First-principles data

LDA run on nickel (No. 166) finished: density of states within about 0.2 eV of the Fermi level = 1.822 states/eV per atom, mean Fermi velocity = 2.116 10⁵ m/s, spin polarisation near the Fermi level = -80.24 %, largest spin moment on one atom = 0.631 μB [expt.: Ni (Fm-3m): ordered moment 0.62 μB (for Ni, neutron scattering)]
TPSS run on RuScHf (No. 47) finished: density of states within about 0.4 eV of the Fermi level = 0.815 states/eV per atom
HSE06 run on Ag3PS4 (Pmn21) finished: longest distance from P to its first shell of neighbours = 2.064 Å
HSE06 with spin–orbit coupling run on η-Ta2N3 finished: undoped conductivity over relaxation time (c, 300 K) = 52 ×10¹⁸ per Ω m s, undoped conductivity over relaxation time (c, 600 K) = 53 ×10¹⁸ per Ω m s, undoped conductivity over relaxation time (c, 900 K) = 55 ×10¹⁸ per Ω m s